First-principles data

KAs4O6I (P6/mmm); DFT-r2SCAN; volume per atom 18.8 Å³/atom; vs lab value: volume = 18.45 Å³/atom (diffraction)
cubic AlP; GFN1-xTB (tight binding); volume per atom 21.5 Å³/atom
SnS (P42/mmc); DFT (LDA); volume per atom 24.9 Å³/atom; vs lab value: SnS (Pnma): volume = 24.54 Å³/atom (diffraction)
Hf2TiN3 (P-3m1); DFT-PBEsol; volume per atom 10.7 Å³/atom
Na2Lu2FeO5 (C2/m); r²SCAN+U; volume per atom 12.9 Å³/atom
HfTaC2 (P-4m2), under biaxial strain of +2% in the (100) plane; r²SCAN+rVV10; volume per atom 15.1 Å³/atom
vacancy-ordered double perovskite Cs2TeI6, under biaxial strain of +1.6% in the (001) plane; DFT-PBEsol; volume per atom 44.1 Å³/atom
TiN; DFT-PBE; volume per atom 9.6 Å³/atom; vs lab value: volume = 9.51 Å³/atom (diffraction)
NaNO2 (Imm2), +1% biaxial strain in the (010) plane; DFT-PBEsol; volume per atom 13.5 Å³/atom; vs lab value: unstrained NaNO2 (Imm2): volume = 13.83 Å³/atom (diffraction)
LuYIr2 (Fm-3m); DFT-PBEsol; volume per atom 18.8 Å³/atom
In4AlF7 (I-4); optB86b-vdW; volume per atom 20.4 Å³/atom
N2S3Cl (P-1); r²SCAN+D4; volume per atom 19.1 Å³/atom; vs lab value: N2S3Cl (Pbca): volume = 19.44 Å³/atom (diffraction)
GaN; PET-OMAD-S (machine-learned potential); volume per atom 11.4 Å³/atom; vs lab value: volume = 11.52 Å³/atom (diffraction)
Ca2HgAs2 (Cmc21); r²SCAN+rVV10; volume per atom 24.9 Å³/atom
ErPt2Ge (Pnma), NM calculation; DFT-PBE; volume per atom 18.3 Å³/atom
inverse perovskite Ba3PbO; PET-OMAD-S (machine-learned potential); volume per atom 32.0 Å³/atom; vs lab value: volume = 32.54 Å³/atom (diffraction)